First-principles data

| Compound | Space group | System | Method | Computed smallest direct gap [eV] | experiment |
|---|---|---|---|---|---|
| BiPbRb | P63mc, No. 186 | fixed RbSnBi cell | r²SCAN+D3(BJ) | 0.367 | - |
| trirutile Ta2ZnO6 | - | uniaxially strained by -3% along [001] | DFT-r2SCAN | 3.465 | unstrained Ta2ZnO6 (Pbcn): band gap = 4.36 eV |
| chalcopyrite MgSiP2 | I-42d | -2% uniaxial strain along [110] | DFT-HSE06 | 2.086 | unstrained MgSiP2 (chalcopyrite, I-42d): band gap = 2.03 eV |
| post-perovskite MgGeO3 | Cmcm, No. 63 | +2% biaxial strain parallel to (010), zero out-of-plane strain | DD-RSH-CAM | 5.940 | unstrained MgGeO3 (Pbca): optical gap = 5.68 eV (polycrystal, 295 K, diffuse reflectance) |